Computed values

r2SCAN+rVV10 gives AgInSn2SiN4 in P21/c a density of 6.28 g/cm³ and a cohesive energy of 4.33 eV/atom. r2SCAN+rVV10 gives Ba₆AuAs₂N in P2₁/c, monoclinic a field gradient Vzz (As) of -4.23 ×10²¹ V/m², a field gradient's asymmetry (As) of 0.82, a quadrupole coupling size (As) of 31.8 MHz, a highest NQR line (As) of 17.6 MHz, a field gradient Vzz (N) of -1.19 ×10²¹ V/m² and a field gradient's asymmetry (N) of 0.69. r2SCAN+rVV10 and r2SCAN predicts that BiAsSe₃ in R3m, rhombohedral has a mean electronic permittivity of 21.10. rMS-RPBEl predicts that a (100)-oriented surface of Mg₇In₂Ga₂ in C2/m, monoclinic (10.3 Å thick) has a work function of 3.57 eV. HSE06 gives Ca₂LuRuO₆ in C2/m, monoclinic a net magnetic moment of 0.30 μB/atom. r2SCAN predicts that Hf₄MnSb₂ in I4/mcm, tetragonal has a states at the Fermi level per eV per atom of its element (Hf 5d) of 0.71, a states at the Fermi level per eV per atom of its element (Mn 3d) of 0.53, a states at the Fermi level per eV per atom of its element (Sb 5s) of 0.007 and a states at the Fermi level per eV per atom of its element (Sb 5p) of 0.075. r2SCAN+rVV10 gives BiGaS₃ in P2₁/m, monoclinic a shear modulus of 10 GPa and a Young's modulus of 27 GPa. r2SCAN+D3 gives Ti5Si3 in P63/mcm an elastic constant C33 of 298 GPa, an elastic constant C44 of 107 GPa and an elastic constant C66 of 96.5 GPa. Experiment gives Ti5Si3 (P63/mcm) a C33 of 268 GPa (hexagonal Ti5Si3, 298 K), a C44 of 93 GPa (hexagonal Ti5Si3, 298 K) and a C66 of 89.3 GPa (single crystal, rectangular parallelepiped resonance). r2SCAN+U predicts that AcNp₂F₁₁ in Ibam, orthorhombic has a mean Bader basin volume (Ac) of 21.2 Å³, a mean Bader basin volume (Np) of 16.2 Å³ and a mean Bader basin volume (F) of 16.4 Å³. r2SCAN+rVV10 gives Cs₂Hg₃Pb₂S₈ in P1̄, triclinic a hole mass (harmonic mean over directions) of 1.371 m_e. HSE06 predicts that ordered Rb₂S₀.₅Se₀.₅ in P4/mmm, tetragonal (biaxial ε∥ = -1%, (001) plane) (remark: without LO-TO splitting) has a highest zone-center phonon frequency of 160 cm-1. PBEsol+DMFT predicts that Fe5Ga in Cmmm has a largest lasting moment of a d shell in the paramagnet of 2.221 μB and a largest instantaneous moment of a d shell of 2.560 μB. r2SCAN+rVV10 predicts that Cs2TlPaBr8 in P2/m has an electrons per atom (filled shells, Pa 5f) of 1.6, a band centre from the valence band top (filled shells, Pa 5f) of -2.48 eV, an electrons per atom (filled shells, Br 4p) of 5.3 and a band centre from the valence band top (filled shells, Br 4p) of -2.27 eV. HSE06 predicts that holes in the valence band of RbSmSe₂ in R3̄m, rhombohedral has a Seebeck coefficient at 300 K (doping 1e+18 per cm³) of 537 μV/K, a Seebeck coefficient at 300 K (doping 1e+19 per cm³) of 340 μV/K, a Seebeck coefficient at 300 K (doping 1e+20 per cm³) of 159 μV/K and a Seebeck coefficient at 300 K (doping 1e+21 per cm³) of 35 μV/K. r2SCAN predicts that Fe₂Pd₈Sb in C2/m, monoclinic has a site moments (Fe) of 3.49 μB. r2SCAN predicts that double perovskite Ca₂MgTeO₆ has a highest polar longitudinal frequency of 763 cm-1.